First-principles data

AlRbF4 in P4/mbm by r2SCAN0 → calculated VBM–CBM gap 10.96 eV
L12 Al3Sc in Pm-3m, +2.4% biaxial strain in the (111) plane, other dimensions held by r2SCAN meta-GGA → calculated VBM–CBM gap 0.00 eV
ZnO by HSE06 hybrid DFT → calculated VBM–CBM gap 2.53 eV [lab value: band gap = 3.2 eV (bulk)]
Ni3Pa3Sb4 in I-43d, no spin by r2SCAN+rVV10 → calculated VBM–CBM gap 0.00 eV
beta-cristobalite SiO2 in I-42d, +2% uniaxial strain along [001], other dimensions held by PBE0@PBE → calculated VBM–CBM gap 8.29 eV [lab value: unstrained SiO2 (phase not stated): band gap = 9.0 eV (300 K)]
WMnKF6 in Pmmm by r2SCAN+U → calculated VBM–CBM gap 3.63 eV
Al3AgTe5 in P1 by HSE06 hybrid DFT → calculated VBM–CBM gap 2.48 eV
CaCd2P2 in P-3m1, +2.4% biaxial strain in the (0001) plane by PBE+D4 → calculated VBM–CBM gap 0.69 eV [lab value: unstrained CaCd2P2 (P-3m1): band gap = 1.58 eV (powder, photoluminescence)]